r2SCAN+rVV10 predicts that Li2PbNpCl8 [P-1, #2] has a ΔE_f of -1.9 eV atom⁻¹. r2SCAN gives BaSr2MoSe6 [P2, #3] a ΔE_f of -1.6 eV atom⁻¹. r2SCAN gives HfTiO [P2/c, #13] (2/2 SL) a ΔE_f of -1.9 eV atom⁻¹. r2SCAN+rVV10 predicts that AgTaS3 [Cmcm, #63] has a ΔE_f of -0.8 eV atom⁻¹. r2SCAN gives LaPd2Zn [Pnma, #62] a ΔE_f of -0.8 eV atom⁻¹. r2SCAN predicts that actinium oxybromide [P4/nmm, #129] has a ΔE_f of -3.3 eV atom⁻¹. r2SCAN+SOC gives CsTlSnCl5Br [Imm2, #44] a ΔE_f of -1.5 eV atom⁻¹. PET-OMat-S (machine-learned potential) predicts that W4B3 [C2/m] has a ΔE_f of -0.2 eV atom⁻¹. r2SCAN predicts that V2WRu [P4/mmm, #123] has a ΔE_f of -0.3 eV atom⁻¹. PET-OMAD-S (machine-learned potential) gives Cu2ZnSiS4 [Pmn21] a ΔE_f of -0.6 eV atom⁻¹. r2SCAN gives Ru2Co3PtAl6 [P4/mmm, #123] a ΔE_f of -0.7 eV atom⁻¹. r2SCANh gives LiSr2Al(CN2)4 [I-42m, #121] a ΔE_f of -0.8 eV atom⁻¹. r2SCAN+U gives MnHfSnO6 [P42nm, #102] a ΔE_f of -2.5 eV atom⁻¹. When CrF5 (Pbcm) is measured, the formation enthalpy is -1244 kJ/mol (at 298 K, from gas-phase and heterogeneous equilibria). r2SCAN+U+rVV10 predicts that CrF5 [P21] has a ΔE_f of -2.3 eV atom⁻¹. PET-MAD-S 1.6 (machine-learned potential) predicts that Fr2Ag5AuS4 [C2/m] (remark: doubtful: it relaxed to a cell whose proportions differ from the given one's by over 8%) has a ΔE_f of -0.5 eV atom⁻¹. r2SCAN gives Eu2(C2O4)(HPO3)2·4H2O [P-1, #2] a ΔE_f of -1.7 eV atom⁻¹.